DFT results

Sc3YN2 (P63/mmc, hexagonal), at 8 gigapascals / r2SCAN / unit-cell parameter a: 3.177 Å / c: 21.57 Å / crystal density: 4.434 g/cc / average nearest-neighbor distance: 2.357 Å / minimum first-shell coordination distance d_min of Sc: 2.177 Å / distance from scandium to the furthest atom in its first coordination sphere: 2.258 Å
C30H39N3O7 (P1) / r2SCAN+rVV10 / ΔE(VB1–VB2): 0.16 eV
ZnMn(CO3)2 (R-3) / r2SCAN+U / shortest C–O bond length: 1.29 Å / shortest Zn–O bond length: 2.11 Å / shortest Mn–O bond length: 2.20 Å
Sr2SnO4 (Cmce), interstitial O, in the growth that favours it most / r2SCAN with HSE06 band edges (remark: further charges may be stable) / ΔEf(q = +2) with the Fermi energy at the VBM: 0.71 eV / ΔEf(q = +1) with the Fermi energy at the VBM: 0.70 eV / ΔEf(q = 0) with the Fermi energy at the VBM: 1.72 eV / ΔEf(q = -1) with the Fermi energy at the VBM: 4.70 eV / ΔEf(q = -2) with the Fermi energy at the VBM: 7.54 eV
RaPrCuS3 (Pnma) / HSE06 (remark: 4f levels left out) / theoretical band gap: 1.82 eV
PrOBr (P4/nmm, tetragonal), Br vacancy / r2SCAN+rVV10 with HSE06 band edges / emission bandwidth at 300 K for hole capture by a center of charge 0: 0.51 eV
InAg2Sb (R-3m, rhombohedral) / PET-OMat-S (machine-learned potential) (remark: doubtful: it relaxed to a cell whose proportions differ from the given one's by over 8%; without LO-TO splitting) / highest-frequency Γ mode without LO–TO splitting: 113 cm⁻¹
La3MgNi3 (Cmcm, orthorhombic) / r2SCAN / average net Bader charge per La atom: 1.05 e / average net Bader charge per Mg atom: 1.19 e / average net Bader charge per Ni atom: -1.44 e
Sr2MgAs2 (Ibam, orthorhombic) / r2SCAN+rVV10 / elastic modulus c44: 25.1 GPa / elastic modulus c55: 32.1 GPa / elastic modulus c66: 25.2 GPa
La3Ga5 (Cmcm, orthorhombic) / r2SCAN / Im ε_inter at ħω = 0.5 eV: 73 / Im ε_inter at ħω = 0.75 eV: 32 / Im ε_inter at ħω = 1 eV: 25 / Im ε_inter at ħω = 1.25 eV: 23 / Im ε_inter at ħω = 1.5 eV: 25 / Im ε_inter at ħω = 2 eV: 21
tellurite (TeO2) / r2SCAN+rVV10 / rms atomic displacement of tellurium per Cartesian direction at 0 K: 0.036 Å / rms atomic displacement of oxygen per Cartesian direction at 0 K: 0.061 Å
Ta16B15 (Imm2, orthorhombic) / r2SCAN / crystal density: 14.15 g/cc / decomposition energy ΔEd (compound minus competing phases): 48 meV atom⁻¹ / atomization energy per atom: 7.92 eV atom⁻¹ / density of states at the Fermi energy: 0.23 per eV per atom
Rh3Ir3Pt (R-3, rhombohedral) / r2SCAN / Im ε_inter at ħω = 3 eV: 16 / Im ε_inter at ħω = 5 eV: 4.0
bixbyite Sc2O3, interstitial Cu diffusion, +1 charge state / r2SCAN (remark: this method missed its lab check) / three-dimensional diffusion barrier: 0.15 eV
CoGa2Al6 (Immm, orthorhombic) / r2SCAN / enthalpy of formation: -0.16 eV atom⁻¹
4H-SiC, defect pair of Ge incorporated on the Si sublattice and vanadium incorporated on the Si sublattice / HSE06 (remark: shallow levels aren't counted) / highest thermodynamically stable charge state: 1 e / lower limit of the stable charge-state range: -1 e
PdMoO4 (P2/c, monoclinic) / r2SCAN / N(E) within ~0.4 eV of EF: 0.430 states/eV per atom
Np(PO4)F2 (Pmmn, orthorhombic) / r2SCAN+rVV10 / in-plane mh*: 3.3 m_e / DOS effective mass m*_DOS (holes): 3.4 m_e / effective density of states for holes at T = 300 K: 1.6e+20 per cm³ / E(VB) − E(VB−1) in the spin channel of the valence-band maximum: 0.13 eV / magnitude of the VBM offset between spin channels: 1.39 eV
Ba3CoRu2O9 (P-3m1, trigonal) / r2SCAN+U / Ba-projected mean phonon frequency: 114 cm⁻¹ / Co-projected mean phonon frequency: 192 cm⁻¹ / Ru-projected mean phonon frequency: 259 cm⁻¹ / O-projected mean phonon frequency: 387 cm⁻¹
B2 MnRh, (110) face, terminated by MnRh over MnRh / r2SCAN / tensile surface stress τ averaged over in-plane directions: 2.2 N/m
KCu3S2 (R-3m, rhombohedral) / HSE06 / theoretical band gap: 1.17 eV [experiment: KCu3S2 (C2/m): band gap 1.46 eV (powder, UV-vis absorption)]
PbTiO3 (C2/c, monoclinic), Ti on the Pb site / r2SCAN with HSE06 band edges / unpaired electron count at charge +2: 0.00 / unpaired electron count at charge +1: 1 / unpaired electron count at charge -1: 1
Ca3AgO4 (Cmmm, orthorhombic) / r2SCAN / principal EFG component Vzz at the Ag site: 10.1 ×10²¹ V/m² / Ag-site field-gradient asymmetry parameter: 0.16
Cs2K4Cu2O5 (C2/m) / HSE06 / size of the largest magnetic moment inside any copper atomic sphere: 0.61 Bohr magnetons
MnRh3Ga4 (P4/mmm) / r2SCAN / logarithmic volume derivative of the magnetic moment: 1.59 / bulk modulus under hydrostatic loading: 162 GPa
MgSn3O4 (C2/m, monoclinic), two-dimensional crystal, layer count 2 / HSE06+D3 / cleavage energy Ecl: 0.36 J/m^2
Tl2Cu2MnTe4 (C2/m) / HSE06 / theoretical band gap: 0.00 eV
Pb2(SeO4)F2 (C2/c) / r2SCAN / elastic modulus c44: 26.1 GPa / elastic modulus c55: 17.1 GPa / elastic modulus c66: 22.2 GPa / elastic modulus c15: -13.8 GPa / elastic modulus c25: 3.2 GPa / elastic modulus c35: 2.0 GPa
ScZr2Pd2 (P4/mbm) / r2SCAN / N(EF): 0.90 per eV per atom
RbCdAsO4 (P21/m, monoclinic) / HSE06 / theoretical Eg^dir: 4.37 eV / bandgap calculated with spin–orbit coupling (SOC): 4.32 eV
Ti3ZnN (Pm-3m, cubic), neutral Ti on the Zn site, periodic cell with 35 atoms / HSEsol / N(E) within ~0.4 eV of EF: 0.480 states/eV per atom
CsInMo2O8 (P-3m1, trigonal) / r2SCAN shifted to the HSE06 gap / RI (long-wavelength limit): 1.78 / ε_inf: 3.15 / optical constant n at 589 nm: 1.81 / optical birefringence (λ → ∞): 0.031 / Δn at 589 nm: 0.033 / constringence: 33